We ran GGA-PBE on CrTe2 in Fd-3m and found that its calculated band gap is 0.00 eV.

When InGaAsSb in R3m (P = 4 GPa) is calculated with mBJ, the calculated band gap is 0.73 eV.

When a two-dimensional (2D) nanosheet of HfVS₄ in P2/c (2L) is calculated with PBE+D3(BJ), the calculated band gap is 0.00 eV.

We ran HSE06@PBE on fluorite-type strontium dichloride (P = 1.5 GPa) and found that its calculated band gap is 6.82 eV. In the lab, SrCl2 (Fm-3m) at ambient pressure shows a band gap of 7.5 eV.

We ran HSE06@PBE on In3GaO6 in R3 and found that its calculated band gap is 2.64 eV.

When Sr₃Hf₂ZrO₉ in P4/mmm (biaxial ε∥ = -1.5%, (001) plane) is calculated with HSE06@PBE, the calculated band gap is 5.40 eV.

We ran r²SCAN+U on CuNi₄O₈ in R3̄m and found that its calculated band gap is 0.00 eV.

We ran GW (G0W0@PBE) on WS₂ (tungsten(IV) sulfide) in P6₃/mmc and found that its calculated band gap is 1.35 eV. Experiment gives it a band gap of 1.3 eV (approximate).

We ran DD-r²SCANH with spin-orbit coupling on Mg₃TeO₆ (magnesium orthotellurate) in R3̄ and found that its calculated band gap is 6.96 eV.

When Ba₂TlSn in P4/mmm is calculated with r²SCAN, the calculated band gap is 0.00 eV.

We ran RPBE on ZnP₂O₆ (zinc metaphosphate) in C2/c (sheared by +6.75% between the [001] and [010] axes) and found that its calculated band gap is 4.96 eV.

We ran DFT-LDA on Mg₃Bi₂ (trimagnesium dibismuthide) in C2/m and found that its calculated band gap is 0.00 eV. In the lab, Mg3Bi2 (amorphous) shows an optical gap of 0.42 eV (film, annealed at 200 K, 40.4 at.% Bi, optical absorption).

When KNi₂GeP in Cm is calculated with r²SCAN, the calculated band gap is 0.00 eV.

We ran HSE06+D3(BJ) on BN (boron nitride) in F4̄3m and found that its calculated band gap is 5.80 eV. In the lab, it shows a band gap of 6.0 eV (cubic).

We ran HSE on Rb₂Ni₃S₄ in Fmmm and found that its calculated band gap is 2.27 eV.

We ran GGA-PBE on Al (aluminium) in Fm3̄m (biaxial ε∥ = -0.8%, (111) plane) and found that its calculated band gap is 0.00 eV. In experiments on unstrained Al (Fm-3m), the band gap is 0 eV (a metal, no gap).

We ran GW (G0W0@PBE) on half-Heusler titanium cobalt antimonide (biaxial ε∥ = +2.4%, (001) plane) and found that its calculated band gap is 1.33 eV.

We ran GGA-PBE on I in P41212 and found that its calculated band gap is 1.44 eV. When I (Cmce) is measured, the band gap is 1.3 eV.

When Ag₃Ir(CN)₆ (silver hexacyanoiridate(III)) in Im3̄m is calculated with TASK, the calculated band gap is 6.02 eV.

When CdF2 in P42/mnm is calculated with GW (G0W0@PBE), the calculated band gap is 5.62 eV. Experiment gives CdF2 (Fm-3m) a band gap of 8.0 eV (approximate).

When CsAuTe in Pmma is calculated with HSEsol, the calculated band gap is 1.66 eV.

We ran r²SCAN on NiAs-type CrSe in P63/mmc and found that its calculated band gap is 0.00 eV.

When LuHTe in P-6m2 is calculated with r²SCAN+rVV10, the calculated band gap is 1.80 eV.

When K₄Hg₃Sn₃F₁₈ in P3̄ is calculated with r²SCAN+rVV10, the calculated band gap is 2.41 eV.